Crystal	Space group	System	Method	Remark	Result	observed
RbCdCl₃	No. 194	+1.5% biaxial strain parallel to (101̄0), zero out-of-plane strain	HSE06	-	lowest optical phonon at the zone centre (negative if imaginary) -30.49 cm⁻¹	-
NaClO3	P213	-	SCAN	-	isotropic shear modulus 17.4 GPa; isotropic Young's modulus 44.3 GPa; isotropic Poisson's ratio 0.275; elastic constant C11 64.2 GPa; elastic constant C12 17.0 GPa; elastic constant C13 17.0 GPa	shear modulus = 13.8 GPa (cubic, 298 K, Hill average of single-crystal constants, ultrasonic pulse), Poisson's ratio = 0.271 (cubic, 298 K, Hill average of single-crystal constants, ultrasonic pulse), C11 = 61.5 GPa (77 K, ultrasonic pulse superposition), C12 = 14.2 GPa (cubic, single crystal, 298 K)
BaPd2In3	Cmcm	-	r2SCAN	-	states at the Fermi level per eV per atom of its element (Ba 5d) 0.63; states at the Fermi level per eV per atom of its element (Pd 4d) 0.30; states at the Fermi level per eV per atom of its element (In 5s) 0.040; states at the Fermi level per eV per atom of its element (In 5p) 0.49	-
BaGaAl	No. 129	-	r2SCAN	-	electrons per atom (filled shells, Al 3p) 2.1; band centre from the Fermi level (filled shells, Al 3p) -3.48 eV	-
SnV₄Te₈	No. 216	-	r²SCAN + SOC	-	magnetic anisotropy constant 0.22 MJ/m³; magnetic anisotropy energy 0.12 meV per magnetic atom; magnetic anisotropy field 2.2 T; magnetic hardness parameter 2.08; bound on the energy product 13 kJ/m³; spin magnetisation 0.25 T	-
LaGe	No. 62	spin-orbit: if heavy	r2SCAN	-	phonon-limited resistivity at 300 K along the best direction in r2SCAN, with any correction for spin-orbit coupling 51.44 μΩ cm; ratio of the highest to the lowest resistivity by direction in r2SCAN, with any correction for spin-orbit coupling 2.43; phonon-limited resistivity at 77 K by Ziman's formula in r2SCAN, with any correction for spin-orbit coupling 15.26 μΩ cm; rise of the phonon-limited resistivity with temperature at 300 K in r2SCAN, with any correction for spin-orbit coupling 0.349 % per K; Drude lifetime of the electrons at 300 K in r2SCAN, with any correction for spin-orbit coupling 6.7 fs; plasma energy in r2SCAN, with any correction for spin-orbit coupling 3.02 eV	-
Ga2Al2N3As	P3m1	-	r2SCAN	-	lowest optical phonon at the zone centre (negative if imaginary) 62.33 cm⁻¹	-
CuMgV2O7	P2/c	-	r²SCAN shifted to the HSE06 gap	-	refractive index at 589 nm (nearly perpendicular to the bc plane) 1.96; refractive index at 589 nm (along b) 2.15; refractive index at 589 nm (at 3° from c) 2.20	-
TiS	No. 187	-	r2SCAN	-	colour CIELAB (L*) 75; colour CIELAB (a*) 0.00; colour CIELAB (b*) -1; colour CIELAB (C*) 1	-
Si₂O₃Cl₂	No. 148	-	r²SCAN + SOC	-	valence spin splitting 0.00 meV; valence spin splitting coefficient α 0.00 eV Å; conduction spin splitting 0.00 meV; conduction spin splitting coefficient α 0.00 eV Å	-
Zn₄V₂O₉	No. 4	Al(Zn), site 2a: 0.28 0.7 0.39	r²SCAN with HSE06 band edges	further charges may be stable	zero phonon line (hole capture at charge 0) 2.96 eV; relaxation energy (hole capture at charge 0) 0.80 eV; mean phonon energy (hole capture at charge 0) 76 meV; lower bound on the Huang Rhys factor (hole capture at charge 0) 10.6; classical barrier to nonradiative capture (hole capture at charge 0) 1.45 eV; emission peak if radiative (hole capture at charge 0) 2.16 eV	-
Cu₂HfTe₂Se	No. 12	V(Se), growth conditions most conducive to defect formation	r²SCAN with HSE06 band edges	further charges may be stable	formation energy with Fermi level at valence band top (charge +2) 2.93 eV; formation energy with Fermi level at valence band top (charge +1) 3.15 eV; formation energy with Fermi level at valence band top (charge 0) 2.89 eV; formation energy with Fermi level at valence band top (charge -1) 3.94 eV; formation energy with Fermi level at valence band top (charge -2) 5.56 eV	-
Sr3Mg2Ag7	R-3m	-	r2SCAN	-	volume 23.4 Å³ per atom	-
Mg₂Al₂Se₅	No. 164	Seᵢ	HSE06	further charges may be stable	transition level above valence band (+2/+1) 0.31 eV; transition level below conduction band (+2/+1) 1.83 eV; transition level above valence band (+1/0) 0.72 eV; transition level below conduction band (+1/0) 1.42 eV; transition level above valence band (0/-2) 1.18 eV; transition level below conduction band (0/-2) 0.95 eV	-
Ti12GaAl3	Pmmm	-	r2SCAN	-	elastic constant (C44) 57.1 GPa; elastic constant (C55) 54.4 GPa; elastic constant (C66) 56.4 GPa	-
Ga3Al2N2Sb3	Cm	(010) surface, 5.7 Å film	HSE06	-	calculated smallest direct gap 1.169 eV	-
Sr₂Pt₃O₉	No. 197	absolute temperature 600 K	r2SCAN	metallic, and in good metals electrons carry most of the heat; the lattice part leaves out scattering by electrons, so may be too high	lattice thermal conductivity 2.6 W/(m K); isotopically pure lattice thermal conductivity 2.6 W/(m K); lattice thermal conductivity in 100 nm grains 2.0 W/(m K); lattice thermal diffusivity 0.96 mm²/s; isochoric heat capacity 2.68 MJ/(m³ K); heat capacity weighted anharmonic linewidth percent of frequency 2.4	-
BaZnAsF	No. 129	absolute temperature 300 K	r2SCAN	-	lattice thermal conductivity within one 100 nm grain (a) 3.4 W/(m K); lattice thermal conductivity within one 100 nm grain (b) 3.4 W/(m K); lattice thermal conductivity within one 100 nm grain (c) 1.9 W/(m K)	-
BaHfN₂	No. 129	-	r2SCAN	-	density 7.97 g/cm³; energy above competing phases -115 meV/atom; cohesive energy 6.07 eV/atom	-
SrP₃	No. 12	S(P), 8j, frac. coords. 0.15 0.25 0.99	r²SCAN with HSE06 band edges	-	transition level above valence band (+1/0) 0.55 eV; transition level below conduction band (+1/0) 0.42 eV; transition level above valence band (0/-1) 0.69 eV; transition level below conduction band (0/-1) 0.28 eV	-
Sc₄GaBiN	No. 63	-	r2SCAN	-	field gradient Vzz (Ga) -1.78 ×10²¹ V/m²; field gradient's asymmetry (Ga) 0.13; quadrupole coupling size (Ga) 7.37 MHz; highest NQR line (Ga) 3.70 MHz; field gradient Vzz (Bi) -9.39 ×10²¹ V/m²; field gradient's asymmetry (Bi) 0.46	-
BiSiSe₃	No. 148	V(Se)	r²SCAN+rVV10 with HSE06 band edges	further charges may be stable	unpaired electrons (charge +2) 0.00; unpaired electrons (charge +1) 1; unpaired electrons (charge 0) 0.00; unpaired electrons (charge -2) 0.00	-
Mn2Co6C	Fm-3m	-	r2SCAN	-	unscreened plasma energy of free electrons 3.72 eV; lowest plasmon 14.72 eV; sunlight absorbed by an opaque piece 41 %; daylight through a 10 nm film 20 %; mean interband ε2 from 800 to 2500 nm 36	-
Fe4Co	Fmmm	-	r2SCAN	-	site moments (Co) 2.03 μB	-
K₂AgBr₇	No. 139	-	HSE06	-	mean electron effective mass 0.30 electron masses	-
Mg₄PdCu	No. 97	-	r2SCAN	-	root-mean-square Fermi velocity 9.30 10⁵ m/s; plasma frequency along a 6.96 eV; plasma frequency along b 6.96 eV; plasma frequency along c 6.18 eV	-
gamma-Ag₂WO₄	-	-	r²SCAN + SOC	-	valence split off energy 0.081 eV; valence spin splitting 0.00 meV; valence spin splitting coefficient α 0.00 eV Å; conduction spin splitting 0.00 meV; conduction spin splitting coefficient α 0.00 eV Å	-
amorphous Zr50Hf25Y25 oxide	-	-	r²SCAN+rVV10	a learned potential made the glass	harmonic heat capacity (100 K) 0.155 J/(g K); harmonic heat capacity (150 K) 0.240 J/(g K); harmonic heat capacity (200 K) 0.305 J/(g K); harmonic heat capacity (250 K) 0.353 J/(g K); harmonic heat capacity (300 K) 0.387 J/(g K); harmonic heat capacity (400 K) 0.429 J/(g K)	-
CeBiNSe2	P4/nmm	-	r²SCAN shifted to the HSE06 gap + SOC	-	refractive index at 589 nm (across c) 3.60; refractive index at 589 nm (along c) 4.24	-
Hf₂TaSi₂	No. 127	-	r2SCAN	-	absorption of a small sphere in water (400 to 700 nm) 14 μm²/μm³; absorption of a small sphere in water (700 to 1350 nm) 5.2 μm²/μm³	-
LaGeN₂F	No. 63	-	GW (G₀W₀@r²SCAN)	-	calculated band gap 2.87 eV	-
SrAl₂H₂	No. 164	-	r2SCAN	metallic, and in good metals electrons carry most of the heat	bulk over shear modulus 1.14; longitudinal sound speed 5.89 km/s; transverse sound speed 3.75 km/s; mean sound speed 4.12 km/s; Debye temperature 478 K; minimum lattice thermal conductivity 1.1 W/(m K)	-